Calculated properties

compound, space group, case, lab value, functional, remark, result
HfZrO4, Cmmm, "Cr on Zr's site, in the growth that favours it most", -, r²SCAN with HSE06 band edges, -, formation energy with Fermi level at valence band top (charge 0) 1.10 eV; formation energy with Fermi level at valence band top (charge -1) 2.75 eV; formation energy with Fermi level at valence band top (charge -2) 7.45 eV
Heusler AlVMn2, Fm-3m, -, "saturation moment per atom = 0.485 μB (full Heusler, 5 K, magnetisation)", vdW-DF-cx, -, net magnetic moment 0.50 μB per atom
PtLa3NTe, P2_1/m, -, -, HSE, -, calculated band gap 0.00 eV
Al3Pd12Sb, P4/mmm, -, -, r²SCAN, "metallic, and in good metals electrons carry most of the heat", bulk over shear modulus 3.32; longitudinal sound speed 4.91 km/s; transverse sound speed 2.27 km/s; mean sound speed 2.56 km/s; Debye temperature 310 K; minimum lattice thermal conductivity 0.87 W/(m K)
Ni2MgTe3, P6_322, +0.8% (0001) biaxial strain, -, PBEsol+SOC, -, calculated band gap 0.00 eV
VSiF6, R-3, -, -, r²SCAN+U, -, nearest neighbours (Si–F) 1.69 Å; nearest neighbours (V–F) 2.09 Å
Fm-3m K2PdCl6(100) on Fm-3m CaO(100), -, -, -, r²SCAN+rVV10 with HSE06 band edges, -, valence offset (film less substrate) -1.14 eV; conduction offset (film less substrate) -4.31 eV
Al2SrO4(001) surface, C2, "Al-terminated, with O beneath, from the bulk band edges", -, HSE, -, surface electron affinity 1.74 eV
ZrBaN2, P4/nmm, "K_Ba center, under the most favorable growth conditions for the defect", -, r²SCAN with HSE06 band edges, -, formation energy with Fermi level at valence band top (charge 0) 2.07 eV; formation energy with Fermi level at valence band top (charge -1) 2.08 eV
AlHF2, C2/c, -, -, PET-OMAD-S (machine-learned potential), -, bulk modulus 50 GPa
Ag3N5O6, Cmc2_1, -, -, r²SCAN, -, elastic constant (C44) 13.5 GPa; elastic constant (C55) 3.8 GPa; elastic constant (C66) 3.6 GPa
SnPtBa2O6, R-3m, -, -, r²SCAN shifted to the HSE06 gap, -, onset of direct absorption at 1 per μm 3.00 eV; calculated onset above band gap 0.24 eV; onset of direct absorption at 10 per μm 3.84 eV; direct absorption at 589 nm 0.00 per μm; efficiency of an ideal solar cell 0.5 μm thick by direct absorption 4.7 %
rock salt BiNp, -, -, -, r²SCAN+rVV10, -, mean Bader basin volume (Np) 25.2 Å³; mean Bader basin volume (Bi) 41.8 Å³
PuY2Sr3N6, C2/m, -, -, r²SCAN, -, mean electron effective mass 5.60 electron masses
Ga2Au2ScSr, P-3m1, -, -, GGA-PBEsol, -, volume 21.1 Å³ per atom
Zn2SeS(100) surface, P-4m2, -, -, r²SCAN+rVV10, -, surface energy 0.61 J/m²
RhCoSr2O5, Cmc2_1, -, -, r²SCAN+U, -, distance to the next valence band of its spin 0.00 eV
GeO2, Pna2_1, T = 300 K, -, r²SCAN, -, cubic forces at classical thermal displacements percent of harmonic 15; four phonon percent of heat carrying phonons scattering 36; tunnelling percent of conductivity 4
Cu5S2Cl3, Cm, -, -, r²SCAN, -, contrast of the reflectance between polarisations at 555 nm 3 points
cuprite Cu2O, -, electrons, -, HSE06 + SOC, -, Seebeck coefficient at 900 K (doping 1e+18 per cm³) -620 μV/K; Seebeck coefficient at 900 K (doping 1e+19 per cm³) -423 μV/K; Seebeck coefficient at 900 K (doping 1e+20 per cm³) -231 μV/K; Seebeck coefficient at 900 K (doping 1e+21 per cm³) -92 μV/K
In8Ba8O19, Cm, -, -, r²SCAN, -, calculated non-polar reference's band gap 1.69 eV
SrTiRh, P4/nmm, -, -, r²SCAN, -, net magnetic moment 0.00 μB per atom
BaLi2SiSSe3, Cm, -, -, GGA-PBEsol, -, mean electron effective mass 0.40 electron masses
Sn2Zr3Hf3, Pmmm, -, -, r²SCAN, -, permittivity at 633 nm (ε1) -4.7; permittivity at 633 nm (ε2) 13